Computed values

Sc2TiO (#65) | HSE06 | cell volume per atom 16.0 Å³/atom
V2MoCu (#123) | r2SCAN+SOC | cell volume per atom 13.4 Å³/atom
NaMnVSe3 (#11) | r2SCAN | cell volume per atom 22.4 Å³/atom
YAu2 (#139) | HSE06 | cell volume per atom 20.9 Å³/atom
FeRh3Al2 (#123), ε_[100] = +3%, uniaxial | HISS | cell volume per atom 13.3 Å³/atom
Ta2ZnCl6 (#12) | rev-vdW-DF2 | cell volume per atom 20.4 Å³/atom
CoTeO3 (Pnma) | r2SCAN+U | cell volume per atom 12.2 Å³/atom
Sr2PtN2 (#139) | r2SCAN | cell volume per atom 19.1 Å³/atom
Sr2MnCrAsO3 (#129) | r2SCAN | cell volume per atom 15.7 Å³/atom
PtIn2 (#225), ε_[110] = +2.25%, uniaxial | SCAN+rVV10 | cell volume per atom 21.3 Å³/atom; vs expt.: unstrained PtIn2 (Fm-3m): volume 21.37 Å³/atom (diffraction)
In4AlP3Sb2 (Imm2) | r2SCAN | cell volume per atom 28.1 Å³/atom
HfRuTaO7 (#13) | r2SCAN+rVV10 | cell volume per atom 11.6 Å³/atom
Ba4RhTi3O12 (#156) | r2SCAN | cell volume per atom 13.3 Å³/atom
TiMo (Imma) | r2SCAN+SOC | cell volume per atom 16.0 Å³/atom
tetragonal Nb4N3, ε_[110] = +1.5%, uniaxial | r2SCAN | cell volume per atom 12.0 Å³/atom
BaHBrCl (Pm), +0.5% biaxial strain in the (001) plane | WC | cell volume per atom 25.6 Å³/atom
Ba5Sr2Ta3O15 (#79) | r2SCAN | cell volume per atom 15.6 Å³/atom
Ti3MoCo2SiGe2 (#6) | r2SCAN | cell volume per atom 14.0 Å³/atom
CaZn4Se5 (I-4m2) | PBEsol | cell volume per atom 24.4 Å³/atom
USn3 (P4/mmm) | PBEsol | cell volume per atom 23.6 Å³/atom; vs expt.: USn3 (Pm-3m): volume 24.38 Å³/atom (diffraction)
Ba2Ag3Ga (Pmm2) | r2SCAN | cell volume per atom 29.3 Å³/atom
GeSiCSn (#24), ε_[010] = +2%, uniaxial | r2SCAN | cell volume per atom 18.1 Å³/atom
Sc2Cu2Ga3 (Cmcm) | r2SCAN | cell volume per atom 16.6 Å³/atom
Ta9Te8 (#1) | r2SCAN | cell volume per atom 24.0 Å³/atom